[DFT (r2SCAN)] Ti4AlC3 (space group P63/mmc): 400–700 nm absorption cross section per volume of a sphere in water in the small-particle limit = 12 μm²/μm³, 700–1350 nm absorption cross section per volume of a sphere in water in the small-particle limit = 4.9 μm²/μm³
[DFT (r2SCAN)] Mg2InSbN4 (space group Pmn2_1), 300 K: phonon frequency below which 50% of the heat is carried for a grain size of 100 nm = 100 cm⁻¹, phonon frequency below which 90% of the heat is carried for a grain size of 100 nm = 258 cm⁻¹
[derived from AMSET without the carriers' screening of phonons (r²SCAN's bands fitted to HSE06's, with spin-orbit coupling), and from the phonons' Boltzmann equation (r²SCAN)] pyroxene-type BiGaO3: maximum p-type thermoelectric figure of merit at 600 K (κL scaled from 300 K) = 0.106
[DFT (r2SCAN)] 2H delafossite silver aluminate, strained +3.6% in shear between [11-20] and [1-100]: strain energy per atom = 5.121 meV atom⁻¹, shear stress σs = 4.134 GPa
[r²SCAN+rVV10] AgMgIn2Te4 (space group Fmm2): C44 = 18.6 GPa, C55 = 14.5 GPa, C66 = 10.1 GPa
[LDA (VWN)] ordered Si0.75Sn0.25 (space group Pm-3m) (remark: doubtful): density of electronic states g(E) within roughly 0.2 eV on either side of the Fermi level = 0.403 states/eV per atom
[DFT (r2SCAN)] BaSrAgGe3 (space group Fmmm): solar absorptance of an opaque sample = 56 %, visible light transmittance of a 10 nm film = 28 %, width of the hyperbolic region = 0.00 eV, interband ε2 averaged over 800–2500 nm = 16
[hybrid DFT (HSE06)] ordered CaAuAs0.5P0.5 (space group P3m1) (remark: doubtful): bulk modulus K = 70 GPa
[DFT (r2SCAN)] IGZO (InGaZnO4) (space group P2/m), (Al_{Ga} + N_{O}) complex, long-range-ordered alloy (remark: Al_Ga–N_O(+5) may not be converged; N_O(+5) may not be converged): binding energy of the complex for Al_{Ga}[0] + N_{O}[5+] → (Al_{Ga}-N_{O})[5+] (energy cost of separating the pair) = -0.01 eV
[r²SCAN+rVV10] struvite (NH4MgPO4·6H2O): formation energy relative to the convex hull = 0.0 meV atom⁻¹, crystal binding energy relative to isolated atoms = 3.95 eV/atom, density = 1.75 g/cm³ [lab value: density 1720 kg/m³ (293 K)]
[DFT (r2SCAN)] Y3Pt7Ag2 (space group R-3m): bulk modulus K = 165 GPa
[Boltzmann equation in r²SCAN, with Ba's mass set to 300] NaCl-type barium telluride, temperature: 300, mass of: Ba, mass: 300.0: directionally averaged κL at 300 K from the r2SCAN phonon BTE with one element's mass altered = 4.26 W/m-K, phonon thermal conductivity κph in the highest-κ direction at 300 K, from the Boltzmann equation with r2SCAN and a modified mass for one element = 4.26 W/m-K, smallest principal component of the lattice thermal conductivity tensor at 300 K from the Boltzmann transport equation with r²SCAN and a modified mass for one element = 4.26 W/m-K, ratio of maximum to minimum directional lattice thermal conductivity at 300 K from the Boltzmann transport equation with r2SCAN and an altered atomic mass for one element = 1.00, direction-averaged κL at 300 K without isotope scattering (r2SCAN phonon BTE, modified atomic mass for one element) = 4.30 W/m-K, r²SCAN BTE mode-averaged phonon linewidth normalized by frequency at 300 K with mass substitution on one element = 1.20 %
[HSE06 with spin–orbit coupling] tantalum triselenide (TaSe3) (space group P2_1/m), electron transport: thermoelectric power (TEP) at 300 K with doping of 1e+18 per cubic centimetre = 38 uV/K, thermoelectric power (TEP) at 300 K with doping of 1e+19 per cubic centimetre = 26 uV/K, thermoelectric power (TEP) at 300 K with doping of 1e+20 per cubic centimetre = -58 uV/K, thermoelectric power (TEP) at 300 K with doping of 1e+21 per cubic centimetre = -6 uV/K
[DFT (LDA)] Ga4Al2P3As3 (space group Pm), +3.6% uniaxial strain parallel to [100] (remark: doubtful): electron effective mass m* = 0.18 m0
[DFT (r2SCAN)] Ti3MoSn2 (space group Cmmm): density of states at the Fermi level with spin-orbit coupling = 0.55 per eV per atom
[r²SCAN+rVV10 with HSE06 band edges] GaTeCl (space group Pnnm), Te_{Ga} defect: transition level ε(3+/+) measured down from the CBM = 2.35 eV, transition level ε(+/0) measured from the VBM = 1.17 eV, transition level ε(+/0) measured down from the CBM = 1.86 eV, transition level ε(0/−) measured from the VBM = 1.74 eV, transition level ε(0/−) measured down from the CBM = 1.29 eV
[DFT (r2SCAN)] In2AlCrS6 (space group C2/c): EFG Vzz (In) = -7.07 ×10²¹ V/m², asymmetry parameter η of the In EFG tensor = 0.79, absolute value of the nuclear quadrupole coupling constant of indium = 132 MHz, In NQR frequency ν_NQR (highest line) = 20.8 MHz, EFG Vzz (Al) = -1.20 ×10²¹ V/m², asymmetry parameter η of the Al EFG tensor = 0.07
[hybrid DFT (HSE06)] rocksalt thorium monocarbide: atomic volume = 19.2 Å3/atom
[r²SCAN+rVV10] HfVS4 (space group C2/m): local magnetic moment on V = 1.14 μB
[DFT (r2SCAN)] PrCd2 (space group P6/mmm), V_{Pr}[0] defect, Pr-rich conditions: formation energy before relaxation = 2.27 eV
[PBEsol+DMFT] VGeAs (space group I4mm): maximum PM-phase persistent d-shell moment = 0.248 μB, max. d-shell μ_inst = 1.889 μB, ratio of the quasiparticle effective mass to the band mass = 1.257
[HSE06+D3] Ba2BiFeS5 (space group Pnma): computed electronic band gap = 2.10 eV [lab value: band gap 1.28 eV (orthorhombic Pnma, powder, UV-vis-NIR absorption)]
[r²SCAN with spin–orbit coupling] Cu2ZnSnTe2Se2 (space group C2), hole-type charge carriers (remark: The undoped crystal's own electrons and holes change the coefficient by 10 μV/K or more up to 10¹⁹ per cm³ at 300 K, up to 10²⁰ at 600 K and up to 10²⁰ at 900 K, and the second set's often at heavier doping and lower temperature too. Those values, of which some even have their sign reversed, hang on the gap, and on giving electrons and holes the same relaxation time. r2SCAN usually makes a gap too narrow. HSE06 gives these bands a gap of 0.50 eV): thermoelectric power (TEP) at 900 K with doping of 1e+18 per cubic centimetre = -48 uV/K, thermoelectric power (TEP) at 900 K with doping of 1e+19 per cubic centimetre = -32 uV/K, thermoelectric power (TEP) at 900 K with doping of 1e+20 per cubic centimetre = 113 uV/K, thermoelectric power (TEP) at 900 K with doping of 1e+21 per cubic centimetre = 128 uV/K
[HSE06 with spin–orbit coupling] hafnium sulfate (Hf(SO4)2) (space group Pnma), hole-type charge carriers (remark: The holes are so heavy that they may hop rather than move in bands, which the calculation assumes): thermoelectric power (TEP) at 300 K with doping of 1e+18 per cubic centimetre = 751 uV/K, thermoelectric power (TEP) at 300 K with doping of 1e+19 per cubic centimetre = 553 uV/K, thermoelectric power (TEP) at 300 K with doping of 1e+20 per cubic centimetre = 356 uV/K, thermoelectric power (TEP) at 300 K with doping of 1e+21 per cubic centimetre = 172 uV/K